Computed values

According to r2SCAN, the Y-Cu-Ag compound Y2Cu2Ag (Cmmm) has a volume of 20.4 Å³/atom.
At the PBEsol level, α-germanium(II) telluride (under uniaxial strain of +3% in the [11-20] direction) shows a volume of 26.5 Å³/atom. Experimentally, unstrained GeTe (Fm-3m) has a volume of 27.27 Å³/atom (diffraction).
According to r2SCAN, F2 O3 Sr4 (C2/m) has a volume of 18.9 Å³/atom.
According to MACE-MPA-0 (machine-learned potential), the Mg-Pt-Ga compound MgPtGa (I4mm) has a volume of 16.3 Å³/atom.
At the PBEsol level, Cd5HgSe6 (cadmium mercury selenide) (P31m) shows a volume of 28.3 Å³/atom.
According to rev-vdW-DF2, the Ba-La-Ga compound BaLaGa4 (P6/mmm) has a volume of 26.0 Å³/atom.
At the HSE06 level, PbTi3O7 (P21/m) shows a volume of 14.6 Å³/atom.
According to SG4, ordered TiTa1.5Nb1.5 (Immm) has a volume of 17.4 Å³/atom.
According to r2SCAN, Rh2VGe (I4/mmm) has a volume of 13.7 Å³/atom.
According to r2SCAN, Pr4CuS3 (praseodymium copper sulfide) (R-3m) has a volume of 25.1 Å³/atom.
At the B3LYP level, Cl6 Ge1 K2 Zn1 (R3) shows a volume of 35.6 Å³/atom.
At the r2SCAN level, a configurationally random alloy of Sr2Mg0.25Ca0.75WO6 (I4/m) (remark: The cell didn't keep the structure that is given, since the atoms of one kind of site moved 0.35 Å together, so its values are those of a distorted form) shows a volume of 13.5 Å³/atom.
At the r2SCAN level, Ca7MnO8 (R-3m) shows a volume of 13.4 Å³/atom.
According to r2SCAN+U+rVV10, CsMnInCl4 (P21/m) has a volume of 30.5 Å³/atom.
At the r2SCAN+rVV10 level, WTe3 (tungsten telluride) (P21/c) shows a volume of 27.8 Å³/atom.
According to r2SCAN, TiAl7 (Fm-3m) has a volume of 15.9 Å³/atom.